r2SCAN meta-GGA gives δ-WC ((11-20)-plane biaxial strain: +0.75%) an average volume per atom of 11 Å^3/atom. In the lab, unstrained WC (P-6m2) shows a volume of 10.32 Å³/atom (diffraction).

r2SCAN meta-GGA gives Na3Ga(HPO4)(PO4)(OH) (#12) an average volume per atom of 11 Å^3/atom.

r2SCAN meta-GGA predicts that TiMo2 (#65) has an average volume per atom of 16 Å^3/atom.

r2SCAN meta-GGA predicts that La5Ni2As (#14) has an average volume per atom of 27 Å^3/atom.

HSE06+D3 predicts that Sn12PoS23 (P1) has an average volume per atom of 22 Å^3/atom.

HSE06 hybrid DFT gives BaYPd2Al4 (#38) an average volume per atom of 22 Å^3/atom.

r2SCAN meta-GGA predicts that a random solid solution of BaSi0.875Ge0.125O3 (#19) has an average volume per atom of 16 Å^3/atom.

TPSS predicts that Bi8Te3 (#166) (pressure: 8 GPa) has an average volume per atom of 31 Å^3/atom.

vdW-DF3-opt1 predicts that Sr3Sc2O6 (I4/mmm) (-2.4% biaxial strain in the (001) plane) has an average volume per atom of 14 Å^3/atom.

HSE06 hybrid DFT gives ZnAl2Se4 (#121) an average volume per atom of 24 Å^3/atom. As measured, ZnAl2Se4 (I-4) has a volume of 23.58 Å³/atom (diffraction).

r2SCAN meta-GGA gives Mg14ZnSb (#38) an average volume per atom of 22 Å^3/atom.

PET-OMAD-S (machine-learned potential) gives MoN (#194) ((10-10)-plane biaxial strain: +2.4%) an average volume per atom of 10 Å^3/atom. Measurements on unstrained MoN (P63mc) find a volume of 10.01 Å³/atom (diffraction).

r2SCAN+D3(BJ)-ATM predicts that In3Ga2P4Sb (#160) has an average volume per atom of 25 Å^3/atom.

HSE06 hybrid DFT predicts that TaVTi4Ga2 (I4/mmm) (+2% biaxial strain in the (001) plane) (remark: doubtful) has an average volume per atom of 16 Å^3/atom.

PET-MAD-S 1.6 (machine-learned potential) predicts that Ca2LaAlN (Cmmm) has an average volume per atom of 24 Å^3/atom.

r2SCAN+rVV10 predicts that TiTe5 (#8) has an average volume per atom of 31 Å^3/atom.